LaAgAlIn (F-43m), on the lattice of LaAgZnIn by r²SCAN -> average nearest-neighbor distance 3.086 Å, average of the 8 shortest interatomic distances from the Al site 3.086 Å
tetragonal CrRh2Ge (I4/mmm) by r2SCAN + SOC -> magnetocrystalline anisotropy constant -2.78 MJ/m³, E_MCA -0.94 meV per magnetic atom
LuNi4Sn (F-43m) by HSE -> computed energy gap 0.00 eV
amorphous As27Te73 by r2SCAN with HSE06's shift (remark: a learned potential made the glass; this method failed a lab check: Tauc gap, between like materials) -> computed Tauc gap 0.707 eV
trigonal Al2InLuO6 (P-3m1) by r2SCAN+rVV10 -> electron band mass 0.40 m0
orthorhombic PbKBrF2 (Cmcm) by r²SCAN -> minimum Pb–F interatomic distance 2.36 Å, minimum K–F interatomic distance 2.63 Å, minimum K–Br interatomic distance 3.39 Å
tetragonal Ni5CoFe4 (P4/m) by r²SCAN -> formation energy -0.11 eV per atom
rhombohedral Zr7Sr2O16 (R-3), calculated at 300 K by r²SCAN -> phonon frequency at which cumulative κ_lat reaches 50% of the total 75 1/cm, phonon frequency at which cumulative κ_lat reaches 90% of the total 152 1/cm
monoclinic Ga4AuPt2 (C2/m) by r²SCAN -> width of the hyperbolic frequency range 0.00 eV, mean ε2 over 800–2500 nm (interband only, no Drude term) 33
monoclinic GaY6P2S3 (C2/m) by r²SCAN -> second-order elastic constant C11 182 GPa, second-order elastic constant C12 30.6 GPa, second-order elastic constant C13 32.3 GPa, second-order elastic constant C22 153 GPa, second-order elastic constant C23 72.2 GPa, second-order elastic constant C33 153 GPa
NaLuS2 (R-3m) by PBEsol ΔSCF, scaled to measurement -> estimated E_abs (Ce³⁺, lowest 4f→5d) 2.52 eV
tetragonal Pa4CeO10 (I4/mmm) by r²SCAN -> orbital-resolved DOS at EF for Ce 5d (eV⁻¹ per Ce atom) 0.15, orbital-resolved DOS at EF for Ce 4f (eV⁻¹ per Ce atom) 0.43, orbital-resolved DOS at EF for Pa 6d (eV⁻¹ per Pa atom) 0.17, orbital-resolved DOS at EF for Pa 5f (eV⁻¹ per Pa atom) 1.95, orbital-resolved DOS at EF for O 2p (eV⁻¹ per O atom) 0.030
Ti3Ni3N (Fd-3m) by r²SCAN -> bulk modulus B0 216 GPa
tetragonal Rh4ScLa2As3 (P-4m2) by r²SCAN -> 450 nm reflectance 51 %, 550 nm reflectance 44 %, 633 nm reflectance 45 %, 650 nm reflectance 46 %
hexagonal CoZrP (P6_3/mmc) by r²SCAN -> mean Bader atomic volume of zirconium 13.2 Å³, mean Bader atomic volume of cobalt 13.5 Å³, mean Bader atomic volume of phosphorus 17.2 Å³
Rb3K3PbI8 (R-3m) by r2SCAN+rVV10 -> formation energy -1.50 eV per atom